Simulation summary

chalcopyrite TlCuS2 in I-42d by r2SCAN meta-GGA → E_form -0.32 eV per atom [measured: formation enthalpy = -98.61 kJ/mol (298 K, EMF with liquid electrolyte)]
Al2NP in P3m1, trigonal, +1.6% biaxial strain in the (11-20) plane by GAM → average volume per atom 15.5 Å³ per atom
GeSe2 in Fdd2, (010) surface, ending in half a plane of Se over Ge, from the bulk band edges by r²SCAN+rVV10 → surface electron affinity 4.73 eV
RhPt2Ge4 in C2/m, monoclinic by r2SCAN meta-GGA → absorption cross section per particle volume (C_abs/V) for a small sphere immersed in water, 400 to 700 nm 13 μm²/μm³, absorption cross section per particle volume (C_abs/V) for a small sphere immersed in water, 700 to 1350 nm 3.9 μm²/μm³
Sr2FeO2F2 in I4/mmm, tetragonal, -1.2% uniaxial strain along [110] by r2SCAN meta-GGA (remark: without LO-TO splitting) → highest Γ-point phonon frequency 499 cm^-1
Co3InSnS2 in R-3m by r2SCAN meta-GGA → optical dielectric constant 30.4, ε_ion 21.5, refraction index 5.51, refractive index anisotropy (Δn) 1.845, electronic zero-frequency reflectivity R(0) 0.480, electronic polarizability volume 23.3 Å³ per formula unit
WCrIr2 in I4/mmm, 193Ir Mössbauer spectrum by r2SCAN meta-GGA → Ir isomer shift relative to Ir metal 1.01 mm/s
CaBi3O4Br3 in I4mm by r²SCAN+rVV10 → V_zz at the Ca nucleus 1.37 ×10²¹ V/m², electric field gradient asymmetry η at the calcium nucleus 0.00, absolute value of the nuclear quadrupole coupling constant of calcium 1.35 MHz, frequency of the uppermost Ca NQR line 0.289 MHz
hafnium disulfide (HfS2) in Fd-3m, cubic, H_i defect by r²SCAN with HSE06 band edges → ε(0/1+) − E_v 1.43 eV, E_c − ε(0/1+) 0.00 eV
Pa4VO10 in R-3m, rhombohedral by HSE06 hybrid DFT → computed energy gap for one spin direction 0.61 eV
Bi2SnSe4 in Cmcm, orthorhombic by r²SCAN+rVV10 → shortest Sn–Se distance 2.79 Å, shortest Bi–Se distance 2.88 Å
FeIr4Ga3 in P4/mmm by r2SCAN meta-GGA → Fe magnetic moment 3.39 μ_B, Ir magnetic moment 0.30 μ_B